Simulation summary

Calculations on Mo2P3 (P-6m2, no. 187) with a learned potential, Reuss's bound at 300 K, on a structure that the potential relaxed and DFT didn't yield a bulk modulus in the Reuss approximation at 300 K computed with a machine-learned force field of 166.3 GPa. With a learned potential, Reuss's bound at 300 K, on a structure that the potential relaxed and DFT didn't, we obtain for SnSmGe (Cmcm, no. 63) a bulk modulus in the Reuss approximation at 300 K computed with a machine-learned force field of 61.5 GPa. With a learned potential, Reuss's bound at 300 K, on a structure that the potential relaxed and DFT didn't, we obtain for LiCuSe (F-43m) a bulk modulus in the Reuss approximation at 300 K computed with a machine-learned force field of 55.4 GPa. Calculations on IrCo3As4 (Pm, no. 6) with a learned potential, Reuss's bound at 300 K, on a structure that the potential relaxed and DFT didn't yield a bulk modulus in the Reuss approximation at 300 K computed with a machine-learned force field of 153.7 GPa. With PET-OMat, Reuss's bound at 300 K, on a structure that the potential relaxed and DFT didn't, we obtain for W2TbSi2C (P4/mmm, no. 123) a bulk modulus in the Reuss approximation at 300 K computed with a machine-learned force field of 165.5 GPa. With PET-OMat, Reuss's bound at 300 K (on a structure that the potential relaxed and DFT didn't), we obtain for MgYb3 (Pm-3m, no. 221) a bulk modulus in the Reuss approximation at 300 K computed with a machine-learned force field of 40 GPa. With PET-OMAD, Reuss's bound at 300 K (on a structure that the potential relaxed and DFT didn't), we obtain for ScF3 (Fd-3m) a bulk modulus in the Reuss approximation at 300 K computed with a machine-learned force field of 47 GPa. Experiment gives ScF3 (Pm-3m) a bulk modulus of 60 GPa (powder, high-pressure diffraction in silicone oil). Calculations on Sn3V2Zr3B (P6_3/mcm, no. 193) with a learned potential, Reuss's bound at 300 K, on a structure that the potential relaxed and DFT didn't yield a bulk modulus in the Reuss approximation at 300 K computed with a machine-learned force field of 128.7 GPa. With a learned potential, Reuss's bound at 300 K, on a structure that the potential relaxed and DFT didn't, we obtain for PdLuAs (P-62m, no. 189) a bulk modulus in the Reuss approximation at 300 K computed with a machine-learned force field of 119 GPa. Calculations on SrLiP (P6_3/mmc, no. 194) with PET-OMAD, Reuss's bound at 300 K (on a structure that the potential relaxed and DFT didn't) yield a bulk modulus in the Reuss approximation at 300 K computed with a machine-learned force field of 41 GPa. With PET-OMAD, Reuss's bound at 300 K (on a structure that the potential relaxed and DFT didn't), we obtain for anatase (titanium dioxide) a bulk modulus in the Reuss approximation at 300 K computed with a machine-learned force field of 163 GPa. As measured, it has a bulk modulus of 179 GPa (anatase, K' refined as 4.5, high-pressure X-ray diffraction). With a learned potential, Reuss's bound at 300 K, on a structure that the potential relaxed and DFT didn't, we obtain for Li4MnZr2Br12 (Cmmm) a bulk modulus in the Reuss approximation at 300 K computed with a machine-learned force field of 21.6 GPa.